DFT results

DFT (r2SCAN) gives Ba₂Au₄ZnGa₃ in P4̄m2, No. 115 a volume of 22.8 Å3/atom.
r2SCAN+D3(BJ) gives ε-Hf₃N₂ a volume of 13.7 Å3/atom.
hybrid DFT (HSE06) gives Ag₂GeS₃ in Cc, No. 9 ((010) biaxial strain, ε = +0.5%) a volume of 22.7 Å3/atom. In the lab, unstrained Ag2GeS3 (Cmc21) shows a volume of 22.06 Å³/atom (diffraction).
DFT (PBEsol) predicts that KHClI in Pm, No. 6 (under 4 GPa pressure) has a volume of 24.2 Å3/atom.
r2SCAN+U predicts that double perovskite Sr₂CrNbO₆ has a volume of 12.3 Å3/atom.
DFT (r2SCAN) gives Ti2VAl2 in Amm2 a volume of 15.6 Å3/atom.
PET-OMAD-S+D3(BJ) (machine-learned potential) predicts that XeF₄ in I4/m, No. 87 (under 2 GPa pressure) has a volume of 14.3 Å3/atom.
DFT (PBEsol) gives MgZrCo₂ in Fm3̄m, No. 225 ((110) biaxial strain, ε = +3%) a volume of 14.6 Å3/atom.
DFT (r2SCAN) predicts that Ag2Al2SSe3 in C2 has a volume of 23.6 Å3/atom.
hybrid DFT (HSE06) gives AuGeTe₄ in C2/m, No. 12 ((010) biaxial strain, ε = +1.2%) a volume of 27.4 Å3/atom.
DFT (r2SCAN) predicts that RhAgSn₄ in I4/mcm, No. 140 has a volume of 21.7 Å3/atom.
r2SCAN+U predicts that Cs₂PuCl₆ in Fm3̄m, No. 225 has a volume of 33.9 Å3/atom. In the lab, Cs2PuCl6 (P-3m1) shows a volume of 32.26 Å³/atom (diffraction).
DFT (r2SCAN) gives FrBeF3 in Pnma a volume of 19.3 Å3/atom.
DFT (r2SCAN) predicts that CsNiO2 in C2/c has a volume of 20.2 Å3/atom.
rVV10 predicts that hexagonal close-packed Ar (remark: doubtful: two programs disagree under rVV10) has a volume of 34.6 Å3/atom.
TM gives Ga4NP2Sb in P-4m2 a volume of 19.4 Å3/atom.